First-principles data

Within r2SCAN+rVV10, NiAu3Bi8 (R-3) is found to have a volume per atom of 26 A^3/atom. Within r2SCAN+U+rVV10, RbTl2MoBr8 (P2/m) is found to have a volume per atom of 33 A^3/atom. Na3GaP2 (Ibam) was studied in r2SCAN, where its volume per atom equals 23 A^3/atom. UHgTlCl6 (P-31c) was studied in r2SCAN+rVV10, where its volume per atom equals 34 A^3/atom. CdPb2I6 (P-31m) (under biaxial strain of -0.75% in the (0001) plane) was studied in rVV10, where its volume per atom equals 41 A^3/atom. Within SevenNet-0 (machine-learned potential), Ba4N3F (Pm-3m) is found to have a volume per atom of 24 A^3/atom. ordered YTa0.5Nb0.5N2O (Pm) was studied in HSE06, where its volume per atom equals 13 A^3/atom. ZrCuP (I4/mmm) was studied in r2SCAN, where its volume per atom equals 15 A^3/atom. Within PET-MAD-S 1.6 (machine-learned potential), Zn2CaSi2 (I4/mmm) is found to have a volume per atom of 18 A^3/atom. BaCs4F6 (R-3c) was studied in r2SCAN, where its volume per atom equals 26 A^3/atom. Within r2SCAN+rVV10, LaSrO2At (P21/m) is found to have a volume per atom of 26 A^3/atom. Ga3Pt2Sc2Ge (Cm) was studied in r2SCAN, where its volume per atom equals 17 A^3/atom. Within PBEsol, ordered Ag2CdSiSe0.5S0.5Te3 (P1) is found to have a volume per atom of 29 A^3/atom. Within r2SCAN+rVV10, AlInZn3Se6 (R3) is found to have a volume per atom of 24 A^3/atom. SnHgCuAgTe4 (I-4) (at a pressure of 6 GPa) was studied in PBEsol, where its volume per atom equals 28 A^3/atom. Within optB88-vdW, γ-TiAl (P4/mmm) (-1% uniaxial strain along [001]) is found to have a volume per atom of 16 A^3/atom. TmDy2Li3Se6 (C2/m) was studied in r2SCAN, where its volume per atom equals 23 A^3/atom. Within SevenNet-l3i5 (machine-learned potential), ZrTi2C (Cmmm) is found to have a volume per atom of 16 A^3/atom. Within r2SCAN, Y6SeS5 (C2/m) is found to have a volume per atom of 22 A^3/atom. As measured, NiLaO3 (R-3c) has a volume of 11.25 Å³/atom (diffraction). Within r2SCAN+U, NiLaO3 (R-3c) is found to have a volume per atom of 11 A^3/atom. Within r2SCAN, CaCoSi3 (Cmmm) is found to have a volume per atom of 17 A^3/atom. Within PBEsol, Ti2Ge (P-62m) is found to have a volume per atom of 16 A^3/atom. Within r2SCAN, Na2Hf2O5 (C2/m) is found to have a volume per atom of 16 A^3/atom. Within r2SCAN, Sn4Ag4Ce3 (Immm) is found to have a volume per atom of 25 A^3/atom.